hexagonal close-packed Lu: calculated and measured properties

Entropy at 300 K: calculated: PBEsol 50.01 J/(K mol Lu); PET-OMAD-S (machine-learned potential) 49.26 J/(K mol Lu) | experiment: 50.96 J/(mol K) (standard entropy, hcp, 298.15 K); 51 J/(mol K) (standard entropy, 298.15 K, evaluated compilation); 51.4 J/(mol K) (standard entropy, hcp (A3), 298 K); 50.97 J/(mol K) (standard entropy, hcp, 298 K)
Volume: calculated: optB88-vdW 27.98 Å³/atom; PET-OMAD-S (machine-learned potential) 27.04 Å³/atom; PBEsol 27.52 Å³/atom; HSE12 30.92 Å³/atom; CHGNet 0.3.0 (machine-learned potential) 29.85 Å³/atom; OFR2 28.09 Å³/atom; SevenNet-l3i5 (machine-learned potential) 29.54 Å³/atom; PBE 29.12 Å³/atom; r2SCAN 28.99 Å³/atom; LDA 26.02 Å³/atom; PBE+SOC 28.98 Å³/atom; MACE-MPA-0 (machine-learned potential) 29.05 Å³/atom; HSE06 30.55 Å³/atom; PBE0 30.45 Å³/atom | experiment: 29.69 Å³/atom (diffraction)
C11: calculated: r2SCAN 92.81 GPa; PBE 91.8 GPa; rVV10 96.5 GPa; OFR2 99.6 GPa; vdW-DF-cx 99 GPa; BEEF-vdW 90.9 GPa; optB88-vdW 95.6 GPa; PBE0 103 GPa; HSE06 98.1 GPa; r2SCAN0 109 GPa; LDA 106 GPa; PBEsol 99.53 GPa; MS2 100 GPa; RPBE 84.6 GPa | experiment: 86.2 GPa (295 K, measured values compiled by Hearmon); 86.23 GPa (hcp, single crystal, 300 K); 90.25 GPa (hcp, single crystal, 77.2 K)
Grüneisen parameter at 300 K: calculated: PBEsol 0.854; PET-OMAD-S (machine-learned potential) 0.942 | experiment: 1.15 (hcp)
Transverse speed of sound: calculated: LDA 1.84 km/s; vdW-DF3-opt2 1.82 km/s; r2SCAN+rVV10 1.92 km/s; PBE 1.79 km/s; r2SCAN+D3 1.92 km/s; rVV10 1.81 km/s; BEEF-vdW 1.79 km/s; OFR2 1.84 km/s; RPBE 1.74 km/s; PBEsol 1.834 km/s; r2SCAN 1.741 km/s; revPBE+D3 1.85 km/s; PET-OMAD-S (machine-learned potential) 1.59 km/s; PBE+D3 1.84 km/s | experiment: 1.574 km/s (293 K)
Cohesive energy: calculated: r2SCAN+rVV10 4.59 eV/atom; PBE 4.17 eV/atom; r2SCAN 4.31 eV/atom | experiment: 427.6 kJ/mol, or 4.432 eV per atom (atomisation enthalpy); 4.43 eV per atom (0 K); 428 kJ/mol, or 4.436 eV per atom (enthalpy of atomization)
C66: calculated: r2SCAN0 37 GPa; BEEF-vdW 30.9 GPa; r2SCAN 32.6 GPa; LDA 37.9 GPa; rev-vdW-DF2 33.8 GPa; rVV10 32.4 GPa; RPBE 28.3 GPa; PBE+D3 34.6 GPa; HSE06 32.7 GPa; BLYP 29.1 GPa; revPBE 29.2 GPa; PBEsol 35 GPa; vdW-DF3-opt2 34 GPa; PBE0 34.6 GPa | experiment: 29.12 GPa (hcp, single crystal, 77.2 K); 28.03 GPa (hcp, single crystal, 198 K); 28.5 GPa (hcp, single crystal, 147.4 K)
C13: calculated: LDA 29 GPa; r2SCAN 17 GPa; r2SCAN+D4 17.1 GPa; PBEsol 23.49 GPa; OFR2 21.3 GPa; AM05 22.1 GPa; rev-vdW-DF2 24.1 GPa; r2SCAN+rVV10 17.4 GPa; HSE06 13.7 GPa; r2SCANh 12.8 GPa; MS2 24.7 GPa; PBE 21.5 GPa; PET-MAD-S 1.6 (machine-learned potential) 23.57 GPa; PBE0 11.3 GPa | experiment: 28 GPa (single crystal, ultrasonic)
C33: calculated: PET-MAD-S 1.6 (machine-learned potential) 75.65 GPa; AM05 101 GPa; HSE06 113 GPa; PET-OMAD-S (machine-learned potential) 98.36 GPa; r2SCAN 90.4 GPa; PBE 94 GPa; vdW-DF2 91.4 GPa; optB88-vdW 100 GPa; BEEF-vdW 95.5 GPa; PBE0 123 GPa; PBEsol 101.6 GPa; LDA 112 GPa; r2SCAN0 129 GPa; rVV10 101 GPa | experiment: 80.9 GPa (295 K, measured values compiled by Hearmon); 80.86 GPa (hcp, single crystal, 300 K)
Lattice constant a: calculated: PBE0 3.521 Å; r2SCAN+D4 3.468 Å; B3LYP 3.541 Å; HSE06 3.527 Å; RPBE 3.556 Å; LAK 3.52 Å; r2SCAN 3.505 Å; PBEsol 3.446 Å; AM05 3.459 Å; HSEsol 3.486 Å; LDA 3.384 Å; HSE06+D3 3.455 Å; vdW-DF3-opt2 3.459 Å; PBE 3.507 Å | experiment: 3.505 Å (hcp, 297 K); 3.5 Å (hcp); 3.504 Å (A3 (hP2), 293 K)